Task: estimate the PBEsol result for TlGa3Al2As6 (thallium gallium aluminum arsenide) in P3m1 (keeping the TlGa3Al2P6 lattice).
Answer: lowest optical phonon at the zone centre (negative if imaginary) 10.02 cm⁻¹

Task: estimate the r²SCAN+rVV10 result for a (0001)-oriented surface of Sb2Te3 in P-3m1 (outermost layer Te, subsurface Sb).
Answer: surface energy 0.15 J/m2

Q: What does PBEsol give for NiRh7Pd2 in C2?
A: The net magnetic moment is 0.05 μB/atom.

Q: What does r²SCAN+rVV10 give for GaSb3STe5 in R3m?
A: The density is 6.174 g/cm³, the mean distance to the nearest neighbour is 2.894 Å, the lattice constant a is 4.148 Å, the lattice constant c is 59.82 Å and the mean distance from the Ga site to its 6 nearest neighbours is 2.878 Å.

Task: estimate the r²SCAN+U+rVV10 result for NiCrCl6 (nickel chromium chloride) in P-31m.
Answer: electrons per atom (filled shells, Ni 3d) 8.3, band centre from the Fermi level (filled shells, Ni 3d) -3.44 eV, electrons per atom (filled shells, Cr 3d) 4.5, band centre from the Fermi level (filled shells, Cr 3d) -2.35 eV, electrons per atom (filled shells, Cl 3p) 5.4 and band centre from the Fermi level (filled shells, Cl 3p) -2.10 eV

Q: What does M06-2X give for GaAl7P2As6 in Pm (-1% biaxial strain in the (100) plane)?
A: The theoretical band gap is 4.12 eV.

Q: What does r2SCAN give for AgBi3S6 (silver bismuth sulfide) in P-1?
A: The volume is 24.8 Å³/atom.

Q: What does PBEsol give for L12 Ni3Sn?
A: The volume is 12.4 Å³/atom.
As measured, it has a volume of 13.03 Å³/atom (diffraction).

Q: What does r2SCAN give for Li4HgAs2 (lithium mercury arsenide) in R-3m?
A: The field gradient Vzz (As) is 20.8 ×10²¹ V/m², the field gradient's asymmetry (As) is 0.00, the quadrupole coupling size (As) is 156 MHz and the highest NQR line (As) is 78.2 MHz.

Q: What does HSE06+D3(BJ) give for TiMo2S5Se in P3m1?
A: The volume is 17.3 Å³/atom.

Q: What does r2SCAN give for Ca2Pt4Ge3Sb in P-4m2?
A: The quadrupole coupling size (Sb) is 190 MHz and the highest NQR line (Sb) is 56.9 MHz.

Task: estimate the r2SCAN result for Ca2Pd5Cu2Ge (calcium palladium copper germanide) in P4/mbm.
Answer: states at the Fermi level 0.34 per eV per atom